Computed values

1. GeV5O12 [Cmmm], double counting: fixed, kelvin: 600: PBEsol+DMFT at 600 K with a fixed double counting, paramagnetic paramagnet's gap by DMFT 0.0 eV, mass enhancement by DMFT 2.0, electronic heat capacity coefficient γ by DMFT, per formula unit 99.7 mJ/(mol K²), paramagnet's largest lasting local moment along one axis by DMFT 0.8 μB, largest instantaneous local moment along one axis by DMFT 1.63 μB
2. BaRu<sub>2</sub>O<sub>6</sub> [Fm-3m]: r2SCAN meta-GGA density 6.20 g/cm³, cohesive energy 5.00 eV/atom
3. NiCrO(AsO<sub>4</sub>) [C2/c]: r2SCAN+U density 4.80 g/cm³, energy above competing phases 1 meV/atom
4. Pb<sub>2</sub>InBr<sub>5</sub> [I4/mcm]: DFT (PBE) density 5.80 g/cm³, energy above competing phases 22 meV/atom, cohesive energy 2.74 eV/atom
5. Mn2SnSe4 [Cmmm]: r2SCAN+rVV10 density 5.71 g/cm³, energy above competing phases 13 meV/atom, cohesive energy 3.74 eV/atom, states at Fermi level 0.02 per eV per atom
6. CuPa<sub>2</sub>O<sub>6</sub> [P2<sub>1</sub>/c]: the learned potential PET-MAD, at its own relaxed structure and not DFT's volume in a learned potential, at its own relaxed structure 12.59 Å³ per atom, formation energy in a learned potential, at its own relaxed structures -3.133 eV per atom, energy above rivals in a learned potential, at its own relaxed structures 34 meV per atom
7. KBF<sub>4</sub> [Cmcm]: r2SCAN meta-GGA electronic permittivity 1.72
8. WRu<sub>2</sub>Al [Fm-3m]: DFT (PBE) calculated band gap 0.00 eV
9. CrB-type NiB, -3.6% biaxial strain in the (100) plane: DFT (PBEsol) lattice constant a 3.015 Å, lattice constant b 7.043 Å, lattice constant c 2.861 Å, density 7.598 g/cm³, mean distance to the nearest neighbour 1.867 Å, shortest distance from B to its first shell of neighbours 1.735 Å [measured: NiB (Cmcm): a = 2.925, b = 7.396, c = 2.966 Å (diffraction, on the paper's own axes); unstrained NiB (CrB type, Cmcm): density = 7.13 g/cm³]
10. GaIn<sub>3</sub>As<sub>4</sub> strained by +0% and capped with In<sub>4</sub>P<sub>3</sub>As, cation layer first: DFT (PBEsol) size of the barrier's strain 0.843 %
11. WCoP2 [P63/mmc]: PBEsol with the coupling to phonons Sommerfeld coefficient γ 6.38 mJ/(mol K²)
12. NaLuS<sub>2</sub> [P-3m1]: r2SCAN meta-GGA formation energy -2.06 eV/atom
13. TiRuRhAl [P4mm]: r2SCAN meta-GGA volume 13.9 Å³/atom
14. TlAgI2 [I4/mcm]: r2SCAN+rVV10 volume 33.1 Å³/atom [measured: volume = 33.30 Å³/atom (diffraction)]
15. I2O5 [Cmc21]: r2SCAN+D4 density 4.97 g/cm³ [measured: I2O5 (P21/c): density = 4.98 g/cm³ (298 K)]
16. LiReO<sub>3</sub> [R3c]: r2SCAN+rVV10 magnetic moment 0.00 μB/atom